We ran r²SCAN+rVV10 on Bi2S3 in C2/m and found that its theoretical band gap is 1.4 eV. Experimentally, Bi2S3 (orthorhombic, Pnma) has a band gap of 1.3 eV. When a-Si32B3Zr2.6O39.3N23.1 is calculated with r²SCAN with HSE06's shift (remark: a learned potential made the glass), the theoretical Tauc-plot optical bandgap is 3.754 eV and the refractive index at 633 nm is 1.719. When monoclinic Nd3Si2O8Cl in C2/c (temp. 300 K) is calculated with r²SCAN, the phonon frequency below which 50% of the heat is carried for a grain size of 100 nm is 65 1/cm and the phonon frequency below which 90% of the heat is carried for a grain size of 100 nm is 421 1/cm. When a (110) film of Mn2CoZn (about 8 Å thick, with Mg for the outermost Zn) is calculated with HSE, the density of states within about 0.2 eV of the Fermi energy is 0.284 states/eV per atom, the spin polarization ratio near the Fermi energy is -0.81 % and the largest single-site spin moment (m_max) is 4.093 μ_B. We ran r²SCAN+rVV10 on rhombohedral CaHfBi2 in R-3m and found that its cell volume per atom is 29 Å^3/atom. When orthorhombic MgZrTa in Cmme is calculated with r²SCAN, the E_form is 0.1 eV/atom. When monoclinic Li2BaSiSTeSe2 in Cm is calculated with GGA-PBEsol, the reciprocal of the direction-averaged inverse hole effective mass is 0.650 m_0, the Voigt–Reuss–Hill shear modulus is 16.88 GPa, the Young's modulus (Voigt–Reuss–Hill average) is 43.57 GPa, the frequency of the highest optical mode at Γ in the computed cell is 490.1 1/cm, the enthalpy of mixing ΔH_mix from the Cm end members Li2BaSiSSe3 and Li2BaSiSTe3 is 6.324 meV atom⁻¹ and the ν_H is 0.290. We ran HSE on tetragonal Sr3LaMn4O12 in P-42m and found that its theoretical band gap is 0.0 eV.